First-principles data

With r2SCAN meta-GGA, we obtain for EuBi2O4I in P4/mmm a rigidity modulus of 38.9 GPa, a modulus of elasticity in tension of 98.5 GPa, a Poisson's ratio of 0.26, a mass per unit volume of 8.37 g/cm^3, an inverse volume compressibility of 63.3 GPa and an elastic anisotropy index Aᵁ of 1.2. Calculations on Ba3PO2N2H in P21/c with r2SCAN meta-GGA yield a rigidity modulus of 36 GPa and a modulus of elasticity in tension of 91 GPa. Calculations on Hf₂CuSi₂ in C2/m, No. 12 with r2SCAN meta-GGA yield a rigidity modulus of 100 GPa and a modulus of elasticity in tension of 250 GPa. With r2SCAN+U+rVV10, we obtain for GaCrF₃ in P1̄, No. 2 a rigidity modulus of 10.0 GPa, a modulus of elasticity in tension of 24.2 GPa, a Poisson's ratio of 0.21, a mass per unit volume of 3.99 g/cm^3, an inverse volume compressibility of 7.9 GPa and an elastic anisotropy index Aᵁ of 9.3. Calculations on LaRuGeSi in P2₁/m, No. 11 with r2SCAN meta-GGA yield a rigidity modulus of 59.1 GPa, a modulus of elasticity in tension of 152 GPa, a Poisson's ratio of 0.29, a mass per unit volume of 7.18 g/cm^3, an inverse volume compressibility of 118 GPa and an elastic anisotropy index Aᵁ of 0.66. Calculations on open-framework silicon (Si24) with r2SCAN meta-GGA yield a rigidity modulus of 59.7 GPa, a modulus of elasticity in tension of 147 GPa, a Poisson's ratio of 0.23, a mass per unit volume of 2.25 g/cm^3, an inverse volume compressibility of 91.2 GPa and an elastic anisotropy index Aᵁ of 0.18. In experiments on it, the density is 2.163 g/cm³ (Si24) and the bulk modulus is 91 GPa (powder, synchrotron X-ray diffraction in a diamond anvil cell). In experiments on Si (Fd-3m), the shear modulus is 66.7 GPa (298 K, Voigt-Reuss-Hill average) and the Poisson's ratio is 0.23 (substrate). In experiments on Si (phase not stated), the Young's modulus is 164 GPa (polycrystal, indentation modulus, as-grown fluidized-bed granules, nanoindentation). With r2SCAN meta-GGA, we obtain for Sc11Ni4Al9 in Cmmm a rigidity modulus of 58.2 GPa, a modulus of elasticity in tension of 144 GPa, a Poisson's ratio of 0.24, a mass per unit volume of 3.75 g/cm^3, an inverse volume compressibility of 92.0 GPa and an elastic anisotropy index Aᵁ of 0.41. With r2SCAN meta-GGA, we obtain for Sc₃Au₄In in P4/mmm, No. 123 a rigidity modulus of 30.7 GPa, a modulus of elasticity in tension of 84.3 GPa, a Poisson's ratio of 0.37, a mass per unit volume of 11.1 g/cm^3, an inverse volume compressibility of 110 GPa and an elastic anisotropy index Aᵁ of 2.4.